4H-tin disulfide
functional: r2SCAN and r2SCAN+rVV10
high-frequency dielectric constant: 6.65
ionic dielectric constant: 6.34
refractive index: 2.58
optical anisotropy Δn: 0.469
reflectance R (hν < Eg): 0.195
electronic polarizability: 10.8 Å³ per formula unit
experimental value: SnS2 (CdI2 type, P-3m1): size of the birefringence = 0.69 (single crystal, at 690 nm); SnS2 (P-3m1): electronic permittivity = 5.7 (along c), refractive index = 2.85 (at 589 nm, middle principal value)

K2CO3 (space group P21/c)
functional: DFT-r2SCAN
high-frequency dielectric constant: 2.29
ionic dielectric constant: 3.89
refractive index: 1.51
optical anisotropy Δn: 0.114
reflectance R (hν < Eg): 0.042
electronic polarizability: 6.67 Å³ per formula unit
experimental value: refractive index = 1.531 (monoclinic, at 589 nm)

Ca2MgGe2O7 (space group P-421m)
functional: DFT-HSE06
high-frequency dielectric constant: 2.85
refractive index: 1.69
optical anisotropy Δn: 0.027
reflectance R (hν < Eg): 0.066
electronic polarizability: 14.9 Å³ per formula unit

Cu2Ga2Se3S (space group C2)
functional: DFT-HSE06
high-frequency dielectric constant: 7.39
refractive index: 2.72
optical anisotropy Δn: 0.025
reflectance R (hν < Eg): 0.213
electronic polarizability: 27.2 Å³ per formula unit

Bi2O2(C4O4) (space group C2/m)
functional: r2SCAN and r2SCAN+rVV10
high-frequency dielectric constant: 4.35
ionic dielectric constant: 10.5
refractive index: 2.09
optical anisotropy Δn: 0.333
reflectance R (hν < Eg): 0.124
electronic polarizability: 20.5 Å³ per formula unit

DyCo(CN)6·4H2O (space group Cmcm)
functional: r2SCAN and r2SCAN+rVV10
high-frequency dielectric constant: 2.72
ionic dielectric constant: 1.85
refractive index: 1.65
optical anisotropy Δn: 0.021
reflectance R (hν < Eg): 0.060
electronic polarizability: 26.2 Å³ per formula unit

Cr4AlPdS8 (space group I-4m2)
functional: DFT-HSE06
high-frequency dielectric constant: 9.09
refractive index: 3.02
optical anisotropy Δn: 0.130
reflectance R (hν < Eg): 0.252
electronic polarizability: 43.4 Å³ per formula unit

AgSiF5 (space group C2/c)
functional: DFT-r2SCAN
high-frequency dielectric constant: 2.06
ionic dielectric constant: 3.67
refractive index: 1.44
optical anisotropy Δn: 0.031
reflectance R (hν < Eg): 0.032
electronic polarizability: 6.06 Å³ per formula unit

InS (indium monosulfide) (space group R3m)
functional: DFT-r2SCAN
high-frequency dielectric constant: 10.2
ionic dielectric constant: 25.4
refractive index: 3.20
optical anisotropy Δn: 0.197
reflectance R (hν < Eg): 0.274
electronic polarizability: 8.71 Å³ per formula unit

RhIn7GeO8 (space group F-43m)
functional: DFT-r2SCAN
high-frequency dielectric constant: 6.72
ionic dielectric constant: 9.78
refractive index: 2.59
optical anisotropy Δn: 0.000
reflectance R (hν < Eg): 0.197
electronic polarizability: 40.9 Å³ per formula unit

In2SiO5 (space group Pnnm)
functional: DFT-HSE06
high-frequency dielectric constant: 3.00
frequency of the lowest Γ-point optical mode: 69 cm-1
highest zone-centre vibrational frequency including the LO shift: 1003 cm-1

Ca3As2P (space group P-62m)
functional: DFT-HSE06
high-frequency dielectric constant: 8.03
refractive index: 2.83
optical anisotropy Δn: 0.972
reflectance R (hν < Eg): 0.229
electronic polarizability: 25.4 Å³ per formula unit

Be3N2 (beryllium nitride) (space group P6_3/mmc)
functional: r2SCANh
high-frequency dielectric constant: 4.40
frequency of the lowest Γ-point optical mode: 251 cm-1
highest zone-centre vibrational frequency including the LO shift: 1161 cm-1

Ga2SrP2 (space group R-3m)
functional: DFT-HSE06
high-frequency dielectric constant: 10.1
refractive index: 3.18
optical anisotropy Δn: 0.092
reflectance R (hν < Eg): 0.272
electronic polarizability: 20.1 Å³ per formula unit

rhombohedral barium titanate (space group R3m)
functional: DFT-r2SCAN
high-frequency dielectric constant: 5.25
ionic dielectric constant: 33.6
refractive index: 2.29
optical anisotropy Δn: 0.109
reflectance R (hν < Eg): 0.154
electronic polarizability: 9.12 Å³ per formula unit
experimental value: BaTiO3 (P4mm): electronic permittivity = 5.8 (square of refractive index), refractive index = 2.4 (average); BaTiO3 (tetragonal, P4mm): size of the birefringence = 0.073 (single crystal, 293 K, average of four crystals, optically negative)

rutile-type manganese(II) fluoride
functional: DFT-HSE06
high-frequency dielectric constant: 2.28
refractive index: 1.51
optical anisotropy Δn: 0.028
reflectance R (hν < Eg): 0.041
electronic polarizability: 2.83 Å³ per formula unit
experimental value: electronic permittivity = 2.25 (rutile, single crystal, along c, infrared reflectivity), refractive index = 1.476 (rutile, single crystal), size of the birefringence = 0.029 (at 632 nm)

Rb2KYF6 (space group Fm-3m)
functional: DFT-HSE06
high-frequency dielectric constant: 1.93
refractive index: 1.39
optical anisotropy Δn: 0.000
reflectance R (hν < Eg): 0.027
electronic polarizability: 11.4 Å³ per formula unit

BeCu2GeS4 (space group I-42m)
functional: DFT-HSE06
high-frequency dielectric constant: 6.57
refractive index: 2.56
optical anisotropy Δn: 0.114
reflectance R (hν < Eg): 0.192
electronic polarizability: 21.3 Å³ per formula unit

CaZn2(PO4)2 (space group P-1)
functional: DFT-HSE06
high-frequency dielectric constant: 2.65
refractive index: 1.63
optical anisotropy Δn: 0.036
reflectance R (hν < Eg): 0.057
electronic polarizability: 13.9 Å³ per formula unit

monoclinic cesium tetraiodocadmate (space group P2_1/m)
functional: r2SCAN and r2SCAN+rVV10
high-frequency dielectric constant: 3.27
ionic dielectric constant: 4.92
refractive index: 1.81
optical anisotropy Δn: 0.023
reflectance R (hν < Eg): 0.083
electronic polarizability: 34.1 Å³ per formula unit

ZrBa4O6 (space group R-3c)
functional: DFT-HSE06
high-frequency dielectric constant: 3.83
refractive index: 1.96
optical anisotropy Δn: 0.049
reflectance R (hν < Eg): 0.105
electronic polarizability: 23.4 Å³ per formula unit

Ni2BiBP2O10 (space group P2_1/m)
functional: DFT-HSE06
high-frequency dielectric constant: 3.45
refractive index: 1.86
optical anisotropy Δn: 0.053
reflectance R (hν < Eg): 0.090
electronic polarizability: 18.5 Å³ per formula unit

CuB4O7 (space group Cmcm)
functional: DFT-HSE06
high-frequency dielectric constant: 3.23
refractive index: 1.80
optical anisotropy Δn: 0.087
reflectance R (hν < Eg): 0.081
electronic polarizability: 9.09 Å³ per formula unit

RhYCa3O6 (space group R-3c)
functional: DFT-HSE06
high-frequency dielectric constant: 4.17
refractive index: 2.04
optical anisotropy Δn: 0.168
reflectance R (hν < Eg): 0.117
electronic polarizability: 17.1 Å³ per formula unit

SrCN2 (strontium cyanamide) (space group Pnnm)
functional: r2SCANh
high-frequency dielectric constant: 2.95
frequency of the lowest Γ-point optical mode: 39 cm-1
highest zone-centre vibrational frequency including the LO shift: 2196 cm-1

BaSi2O2N2 (space group Cmc2_1)
functional: DFT-r2SCAN
high-frequency dielectric constant: 3.59
ionic dielectric constant: 15.6
refractive index: 1.89
optical anisotropy Δn: 0.049
reflectance R (hν < Eg): 0.096
electronic polarizability: 10.3 Å³ per formula unit

titanite-type AlCaSiO4F
functional: r2SCANh
high-frequency dielectric constant: 2.72
frequency of the lowest Γ-point optical mode: 94 cm-1
highest zone-centre vibrational frequency including the LO shift: 1047 cm-1

NiPt(CN)6 (space group Fm-3m)
functional: r2SCAN and HSE06
high-frequency dielectric constant: 2.41
ionic dielectric constant: 0.25
refractive index: 1.55
optical anisotropy Δn: 0.000
reflectance R (hν < Eg): 0.047
electronic polarizability: 21.5 Å³ per formula unit

HoTlTe2 (space group R-3m)
functional: DFT-HSE06
high-frequency dielectric constant: 8.70
refractive index: 2.95
optical anisotropy Δn: 0.109
reflectance R (hν < Eg): 0.244
electronic polarizability: 23.1 Å³ per formula unit

NiBa3ON2 (space group P4/mmm)
functional: r2SCAN and PBEsol+U
high-frequency dielectric constant: 6.60
ionic dielectric constant: 33.9
refractive index: 2.57
optical anisotropy Δn: 0.122
reflectance R (hν < Eg): 0.193
electronic polarizability: 23.3 Å³ per formula unit

InTa3O9 (space group P21/m)
functional: DFT-HSE06
high-frequency dielectric constant: 4.72
refractive index: 2.17
optical anisotropy Δn: 0.067
reflectance R (hν < Eg): 0.137
electronic polarizability: 20.7 Å³ per formula unit

Al2InF9 (space group P321)
functional: DFT-HSE06
high-frequency dielectric constant: 1.98
refractive index: 1.41
optical anisotropy Δn: 0.016
reflectance R (hν < Eg): 0.029
electronic polarizability: 8.62 Å³ per formula unit